Within r2SCAN, Ti3Fe4Ga (space group P4/mmm) is found to have a mean atomic volume of 13.4 Å³/atom.
Within r2SCAN+rVV10, CsSm2CuS4 (space group #63) is found to have a mean atomic volume of 24.9 Å³/atom.
Within LAK, Pd4Cu2InGa (space group I4/mmm) is found to have a mean atomic volume of 15.6 Å³/atom.
Sc2AlF9 (space group #164) was studied in r2SCAN, where its mean atomic volume equals 14.7 Å³/atom.
Within PBEsol, SrLa2Ga3 (space group P4/mmm) is found to have a mean atomic volume of 26.4 Å³/atom.
La2Rh5InSi2 (space group #127) was studied in r2SCAN, where its mean atomic volume equals 17.9 Å³/atom.
In the lab, unstrained Si (Fd-3m) shows a volume of 20.02 Å³/atom (diffraction). Within CHGNet 0.3.0 (machine-learned potential), bct Si (space group #139) (under uniaxial strain of +0.75% in the [001] direction) is found to have a mean atomic volume of 21.6 Å³/atom.
When K2O2 (Cmce) is measured, the volume is 19.10 Å³/atom (diffraction). Within RPBE, K2O2 (space group Cmce) is found to have a mean atomic volume of 21.3 Å³/atom.
Within r2SCAN, CuScSe2 (space group P2/m) is found to have a mean atomic volume of 20.8 Å³/atom.
Within r2SCAN+U, Cu3VO4 (space group #5) (non-spin-polarized) is found to have a mean atomic volume of 11.7 Å³/atom.
Zr3TaV8 (space group R3m) was studied in r2SCAN, where its mean atomic volume equals 16.4 Å³/atom.
Within GAM, Cd4ZnS4Te (space group Imm2) is found to have a mean atomic volume of 27.6 Å³/atom.
Mo2ZrS4Te2 (space group P-3m1) was studied in rev-vdW-DF2, where its mean atomic volume equals 21.3 Å³/atom.
Lu2RhNi3 (space group #166) was studied in r2SCAN+rVV10, where its mean atomic volume equals 14.8 Å³/atom.
Within r2SCAN+U+rVV10, CsCoFe2Cl8 (space group #2) is found to have a mean atomic volume of 27.2 Å³/atom.
Mn4SbSe8 (space group #166) was studied in r2SCAN, where its mean atomic volume equals 23.9 Å³/atom.
CaUAs2 (space group #166) was studied in r2SCAN+rVV10, where its mean atomic volume equals 25.9 Å³/atom.
TmCrO4Cl (space group #12) was studied in r2SCAN, where its mean atomic volume equals 15.4 Å³/atom.
NaMnNpBr6 (space group #163) was studied in r2SCAN+U, where its mean atomic volume equals 32.2 Å³/atom.
YbCo2Ga2 (space group I4/mmm) was studied in PBEsol, where its mean atomic volume equals 15.5 Å³/atom.
La2MnZnAs2O2 (space group P-4m2) was studied in r2SCAN, where its mean atomic volume equals 19.1 Å³/atom.
YNiPtGa (space group #186) was studied in r2SCAN, where its mean atomic volume equals 17.6 Å³/atom.
Within PBEsol, LuTaS4 (space group #13) is found to have a mean atomic volume of 20.5 Å³/atom.
Within r2SCAN+rVV10, HfW3Se5Te3 (space group #156) is found to have a mean atomic volume of 23.6 Å³/atom.